- BaSr2UO6 (space group Pc): HSE06 hybrid DFT theoretical minimum direct band gap 4.21 eV
- Mo2TeSe3 (space group P3m1): HSE06 hybrid DFT theoretical minimum direct band gap 1.40 eV; vs experiment: Mo2TeSe3 (alloy, P63/mmc): optical gap = 1.42 eV (1 layer, photoluminescence peak)
- Li2CrN2 (space group Ibam): HSE06 hybrid DFT theoretical minimum direct band gap 1.71 eV
- VClF (space group Pmma): r2SCAN+U theoretical minimum direct band gap 2.45 eV